{"formula": "monoclinic SrTa2P2O11", "sg": "Cm", "xc": "HSE", "density [g/cc]": 5.116, "mean nearest-neighbour (NN) spacing [Å]": 1.696, "length of lattice vector a [Å]": 8.961, "length of lattice vector b [Å]": 5.261, "lattice parameter c [Å]": 9.895, "cell angle beta (conventional cell) [°]": 106.9}
{"formula": "a-Se0.61Ge0.32As0.07", "xc": "r2SCAN+rVV10", "remark": "a learned potential made the glass", "density [g/cc]": 4.29}
{"formula": "TiWN2", "sg": "P63/mmc", "xc": "r²SCAN", "density [g/cc]": 11.01, "cohesive energy of the solid [eV per atom]": 6.53, "total density of states (TDOS) at E_F [per eV per atom]": 0.51}
{"formula": "amorphous In57Zn43 oxide", "xc": "r2SCAN+rVV10", "remark": "a learned potential made the glass", "density [g/cc]": 6.412, "Young modulus [GPa]": 99.312, "mean coordination of the cations": 4.969, "average bond distance [Å]": 2.099, "energy of formation ΔE_f [eV per atom]": -1.674}
{"formula": "La2Ir2Ag", "sg": "Immm", "xc": "r²SCAN", "remark": "elastically unstable", "density [g/cc]": 11.2}
{"formula": "amorphous Sb37S35Se28", "xc": "r2SCAN+rVV10", "density [g/cc]": 4.589, "average bond distance [Å]": 2.555, "energy of formation ΔE_f [eV per atom]": -0.169}
{"formula": "amorphous Sn66Al27W7 oxide", "xc": "r2SCAN+rVV10", "remark": "a learned potential made the glass", "density [g/cc]": 5.956, "Young modulus [GPa]": 135.324, "mean coordination of the cations": 5.612, "average bond distance [Å]": 2.000, "energy of formation ΔE_f [eV per atom]": -2.113}
{"formula": "monoclinic Nb2Se5", "sg": "Pm", "xc": "r2SCAN+rVV10", "density [g/cc]": 6.15, "energy above the convex hull of competing phases [meV atom⁻¹]": 13, "cohesive energy of the solid [eV per atom]": 4.74, "total density of states (TDOS) at E_F [per eV per atom]": 0.23}
{"formula": "tetragonal YFe4Ge2", "sg": "P42/mnm", "case": "nonmagnetic calculation", "xc": "r²SCAN", "density [g/cc]": 7.94, "cohesive energy of the solid [eV per atom]": 4.28, "total density of states (TDOS) at E_F [per eV per atom]": 1.651}
{"formula": "orthorhombic ZrMnP2S", "sg": "Pbcm", "xc": "r2SCAN+rVV10", "density [g/cc]": 4.63, "energy above the convex hull of competing phases [meV atom⁻¹]": 231, "cohesive energy of the solid [eV per atom]": 4.83, "total density of states (TDOS) at E_F [per eV per atom]": 0.20}
{"formula": "KNaTeCl6", "sg": "P312", "xc": "r²SCAN", "density [g/cc]": 2.374, "mean nearest-neighbour (NN) spacing [Å]": 2.652, "length of lattice vector a [Å]": 6.978, "lattice parameter c [Å]": 6.675, "average bond length from Cl to its 3 closest atoms [Å]": 2.833}
{"formula": "CuAu-ordered CuAlS2", "xc": "r²SCAN", "density [g/cc]": 3.50, "energy above the convex hull of competing phases [meV atom⁻¹]": 13, "experiment": "CuAlS2 (chalcopyrite, I-42d): density = 3.47 g/cm³"}
{"formula": "tetragonal Li2SrSnO4", "sg": "I-42m", "xc": "r2SCAN+rVV10", "density [g/cc]": 4.72, "energy above the convex hull of competing phases [meV atom⁻¹]": 58, "cohesive energy of the solid [eV per atom]": 4.81}
{"formula": "La3RuIn", "sg": "P63/mmc", "xc": "r²SCAN", "density [g/cc]": 6.97, "total density of states (TDOS) at E_F [per eV per atom]": 0.488}
{"formula": "tetragonal Zn3BeO4", "sg": "I-42m", "xc": "r²SCAN", "density [g/cc]": 5.42, "energy above the convex hull of competing phases [meV atom⁻¹]": 39, "cohesive energy of the solid [eV per atom]": 4.38}
{"formula": "orthorhombic NbMnB3", "sg": "Cmcm", "case": "nonmagnetic calculation", "xc": "r²SCAN", "density [g/cc]": 6.83, "cohesive energy of the solid [eV per atom]": 6.18, "total density of states (TDOS) at E_F [per eV per atom]": 0.378}
{"formula": "monoclinic Zn3Se2S", "sg": "Cc", "xc": "r2SCAN+rVV10", "density [g/cc]": 5.00, "energy above the convex hull of competing phases [meV atom⁻¹]": 5, "cohesive energy of the solid [eV per atom]": 3.13}
{"formula": "tetragonal Ti4CoC4", "sg": "P4/nmm", "xc": "GGA-PBEsol", "density [g/cc]": 5.46, "energy above the convex hull of competing phases [meV atom⁻¹]": 42, "total density of states (TDOS) at E_F [per eV per atom]": 0.34}
{"formula": "Cd4BeTe5", "sg": "Imm2", "xc": "r2SCAN+rVV10", "density [g/cc]": 5.72, "energy above the convex hull of competing phases [meV atom⁻¹]": 25, "cohesive energy of the solid [eV per atom]": 2.65}
{"formula": "Ca5Lu4Ge10", "sg": "Cmmm", "xc": "r²SCAN", "density [g/cc]": 6.29, "energy above the convex hull of competing phases [meV atom⁻¹]": 41, "cohesive energy of the solid [eV per atom]": 4.24, "total density of states (TDOS) at E_F [per eV per atom]": 0.31}
{"formula": "Zn7Fe22O40", "sg": "P1", "xc": "r2SCAN+U", "density [g/cc]": 5.16, "energy above the convex hull of competing phases [meV atom⁻¹]": 18}
{"formula": "Rb2ZnSe2", "sg": "Ibam", "xc": "r2SCAN+rVV10", "density [g/cc]": 4.16, "energy above the convex hull of competing phases [meV atom⁻¹]": -48, "cohesive energy of the solid [eV per atom]": 2.97}
{"formula": "rhombohedral Sr2Rh3Zn", "sg": "R-3m", "xc": "r²SCAN", "density [g/cc]": 7.97, "energy above the convex hull of competing phases [meV atom⁻¹]": -2, "cohesive energy of the solid [eV per atom]": 3.91, "total density of states (TDOS) at E_F [per eV per atom]": 0.54}
{"formula": "amorphous Co0.66B0.18Hf0.16 alloy", "xc": "r²SCAN", "remark": "a learned potential made the glass", "density [g/cc]": 10.1}
{"formula": "CoRuS4", "sg": "P21/c", "xc": "r²SCAN", "density [g/cc]": 5.47, "energy above the convex hull of competing phases [meV atom⁻¹]": 15, "cohesive energy of the solid [eV per atom]": 4.37, "total density of states (TDOS) at E_F [per eV per atom]": 0.18}
{"formula": "α-Na2UO4", "xc": "r2SCAN+rVV10", "density [g/cc]": 6.10, "energy above the convex hull of competing phases [meV atom⁻¹]": -28, "cohesive energy of the solid [eV per atom]": 5.64, "experiment": "Na2UO4 (phase not stated): density = 5.51 g/cm³"}
{"formula": "cubic Ti7TaFe8", "sg": "Pm-3m", "xc": "r²SCAN", "density [g/cc]": 7.66, "energy above the convex hull of competing phases [meV atom⁻¹]": 17, "cohesive energy of the solid [eV per atom]": 5.07, "total density of states (TDOS) at E_F [per eV per atom]": 0.46}
{"formula": "Pt5PbP", "sg": "P4/mmm", "xc": "r²SCAN", "density [g/cc]": 17.50, "mean nearest-neighbour (NN) spacing [Å]": 2.541, "length of lattice vector a [Å]": 3.975, "lattice parameter c [Å]": 7.289, "average nearest-neighbor distance at the 12-coordinate Pb site [Å]": 2.934}
{"formula": "YGaSi2", "sg": "P4/mmm", "xc": "r²SCAN", "density [g/cc]": 4.869, "mean nearest-neighbour (NN) spacing [Å]": 2.951, "length of lattice vector a [Å]": 4.208, "lattice parameter c [Å]": 4.137, "average nearest-neighbor distance at the 12-coordinate Si site [Å]": 2.959}
{"formula": "a-Ge0.41Te0.22As0.21Se0.16", "xc": "r2SCAN+rVV10", "remark": "a learned potential made the glass", "density [g/cc]": 5.13}
{"formula": "rocksalt BaO", "xc": "r²SCAN", "density [g/cc]": 5.98, "energy above the convex hull of competing phases [meV atom⁻¹]": -511, "cohesive energy of the solid [eV per atom]": 5.20, "experiment": "density = 5.992 g/cm³ (rock salt, 298 K, X-ray density), cohesive energy = 5.04 eV per atom (with the zero-point motion left in, extrapolated to 0 K, from enthalpies of formation and atomisation)"}
{"formula": "amorphous Fe0.63Co0.19B0.18 alloy", "xc": "r²SCAN", "remark": "a learned potential made the glass", "density [g/cc]": 7.61}